Computed values

[PET-OMAD, anharmonic (SCPH), at 300 K, on a structure that the potential relaxed and DFT didn't] cubic sodium tantalate, temperature: 300: volume at 300 K from SCPH with a machine-learned potential = 12.24 Å3/atom [measured: volume 12.15 Å³/atom (diffraction)]
[PET-MAD, anharmonic (SCPH), at 300 K, on a structure that the potential relaxed and DFT didn't] Cs2Na3(CN2)2(N3) (Fmmm), temperature: 300: volume at 300 K from SCPH with a machine-learned potential = 16.86 Å3/atom
[PET-OMAD, anharmonic (SCPH), at 300 K, on a structure that the potential relaxed and DFT didn't] BaSrPd (P2_13), temperature: 300: volume at 300 K from SCPH with a machine-learned potential = 36.92 Å3/atom
[PET-OMat, anharmonic (SCPH), at 300 K (on a structure that the potential relaxed and DFT didn't)] Pb2AcF7 (I4/mmm), temperature: 300: volume at 300 K from SCPH with a machine-learned potential = 16.71 Å3/atom